Measured properties

- Si (cubic, Fd-3m, 8 atoms per cell): unit-cell volume (lab-measured) 160.1 Å³
- Zr2AlC (P63/mmc, Z = 2): unit-cell volume (lab-measured) 139 Å³
- K2NaInAs2 (Ibam, Z = 4, diffraction): unit-cell volume (lab-measured) 702.1 Å³
- C4H6O (P-1, 44 atoms per cell, 200 K, diffraction): unit-cell volume (lab-measured) 374.8 Å³
- K5Zn4Sn5H4S17N (I-4m2, 72 atoms per cell, 293 K, diffraction): unit-cell volume (lab-measured) 1848 Å³
- SiC (P3m1, Z = 14, diffraction): unit-cell volume (lab-measured) 289.8 Å³
- H6C4S2N4O3 (P-1, Z = 2, 100 K, diffraction): unit-cell volume (lab-measured) 410.7 Å³
- CePdAl (P-62m, 9 atoms per cell): unit-cell volume (lab-measured) 191.1 Å³
- Cs3Ba4C3O9F5 (P63mc, Z = 2, 293 K, diffraction): unit-cell volume (lab-measured) 874.4 Å³
- ErCr6Ge6 (P6/mmm, 13 atoms per cell, neutron diffraction): unit-cell volume (lab-measured) 189.6 Å³
- B (Pnnm, 28 atoms per cell, single crystal, synchrotron single-crystal X-ray diffraction): unit-cell volume (lab-measured) 198.8 Å³
- Te (hexagonal A8, P3121, 3 atoms per cell, 293 K): unit-cell volume (lab-measured) 101.9 Å³